Computed values

| compound | symmetry | method | equilibrium volume at 300 K (r2SCAN + phonons) [Å³ per atom] | experiment |
|---|---|---|---|---|
| SrLa2W2ReN9 | P3c1 | r²SCAN, at 300 K with vibrations | 13.02 | - |
| MgCdSi2As4 | I-4 | r²SCAN, at 300 K with vibrations | 23.82 | - |
| Nd2Cd3Zn3Ge3 | P-62m | r²SCAN, at 300 K with vibrations | 20.83 | - |
| CuAu-I-type MnPd | - | r²SCAN, at 300 K with vibrations | 14.88 | volume 14.84 Å³/atom (diffraction) |